Calculated properties

Cd₂ZnS₂Te (space group Imm2) by DFT (LDA) → mean atomic volume 25 Å³/atom
Y2PTe (space group Cmcm) by DFT (PBEsol) → mean atomic volume 25 Å³/atom
PaTe₅ (space group Cmcm) by vdW-DF-cx → mean atomic volume 30 Å³/atom
Cd₂Pd₃O₈ (space group C2/m) by r2SCAN+U → mean atomic volume 12 Å³/atom
Hf2ZrCo3Zn3In3 (space group Imm2) by DFT (r2SCAN) → mean atomic volume 16 Å³/atom
K₂MnCr₂S₆ (space group C2/m) by DFT (r2SCAN) → mean atomic volume 22 Å³/atom
ordered Cd₀.₅Hg₀.₅Te (space group P4̄m2) by DFT (PBEsol) → mean atomic volume 34 Å³/atom
Mg₂SnTe₃ (space group Immm) by DFT (r2SCAN) → mean atomic volume 29 Å³/atom
Fe7Al2 (space group P-3m1), at 3 GPa by hybrid DFT (HSE06) → mean atomic volume 12 Å³/atom
Y₄C₂Te (space group R3̄m) by r2SCAN+rVV10 → mean atomic volume 23 Å³/atom
CsFe₂As₂ (space group I4/mmm) by DFT (r2SCAN) → mean atomic volume 24 Å³/atom
Ba2MnO4 (space group I4/mmm) by r2SCAN+rVV10 (remark: not the ground state) → mean atomic volume 14 Å³/atom
Tl₂SnSe₃ (space group P1̄) by DFT (PBEsol) → mean atomic volume 29 Å³/atom; vs expt.: Tl2SnSe3 (Pnma): volume 29.10 Å³/atom (diffraction)
MgZnSiGeP₄ (space group I4̄) by DFT (PBEsol) → mean atomic volume 20 Å³/atom
In2Ga2AlSb5 (space group I-4m2) by DFT (r2SCAN) → mean atomic volume 31 Å³/atom
Tl₃BiPu₃Se₈ (space group R3̄m) by r2SCAN+rVV10 → mean atomic volume 31 Å³/atom
CeB₄ (space group P4/mbm) by r2SCAN0 → mean atomic volume 11 Å³/atom; vs expt.: volume 10.62 Å³/atom (diffraction)
C10H28Cl4P4Si (space group P-1) by r2SCAN+rVV10 → mean atomic volume 11 Å³/atom; vs expt.: volume 11.06 Å³/atom (100 K, diffraction)
TiVPt₁₄ (space group P4/mmm) by DFT (r2SCAN) → mean atomic volume 15 Å³/atom
Ca2Ag5Al5 (space group Amm2) by DFT (r2SCAN) → mean atomic volume 20 Å³/atom
VMoNi₈ (space group P4/m) by hybrid DFT (HSE06) → mean atomic volume 11 Å³/atom
La₄Sc₃AlO₁₂ (space group P1̄) by DFT (r2SCAN) → mean atomic volume 13 Å³/atom
SrGaAs (space group P3m1) by DFT (r2SCAN) → mean atomic volume 26 Å³/atom
Nb₃PTe₃ (space group P6₃/m) by DFT (r2SCAN) → mean atomic volume 24 Å³/atom
BaSi(PO4)2 (space group C2/m) by DFT (r2SCAN) → mean atomic volume 12 Å³/atom
KYCuBr₆ (space group C2) by r2SCAN+U+rVV10 → mean atomic volume 32 Å³/atom
PtVMoS6 (space group Cm) by rev-vdW-DF2 → mean atomic volume 17 Å³/atom
SrMg₂Cu₂ (space group C2/m) by DFT (r2SCAN) → mean atomic volume 23 Å³/atom
LaCu3Ni4O12 (space group Im-3) by r2SCAN+U → mean atomic volume 10 Å³/atom
WMo₃S₄Se₂Te₂ (space group P3m1) by rev-vdW-DF2 → mean atomic volume 20 Å³/atom
Mg₃Y₂Hf (space group P4/mmm) by MACE-MPA-0 (machine-learned potential) → mean atomic volume 25 Å³/atom
CsMnRhCl₆ (space group P312) by r2SCAN+U+rVV10 → mean atomic volume 30 Å³/atom